Simulation summary

r2SCAN+rVV10 gives Na4In2PbSn in Pmmm a volume per atom of 25.9 Å3/atom.
r2SCAN predicts that the Y-Au-Zn compound YAu2Zn in Fm-3m has a volume per atom of 19.5 Å3/atom.
r2SCAN+rVV10 predicts that Ba2HfNbO6 (barium hafnium niobium oxide) in P4/mmm has a volume per atom of 14.1 Å3/atom.
r2SCAN gives YCuAl3 in I4mm a volume per atom of 18.1 Å3/atom.
When unstrained PtS (P42/mmc) is measured, the volume is 18.36 Å³/atom (diffraction). PBE predicts that cooperite (platinum(II) sulfide) (-1.5% uniaxial strain along [001]) has a volume per atom of 19.0 Å3/atom.
r2SCAN+U gives Ba3Mn2O5 (barium manganese oxide) in I213 a volume per atom of 20.9 Å3/atom.
r2SCAN+U gives Li3V2O5 (lithium vanadium oxide) in Fddd a volume per atom of 8.7 Å3/atom.
Measurements on SnS (Pnma) find a volume of 24.54 Å³/atom (diffraction). r2SCAN+rVV10 gives SnS (tin monosulfide) in Pmn21 a volume per atom of 26.6 Å3/atom.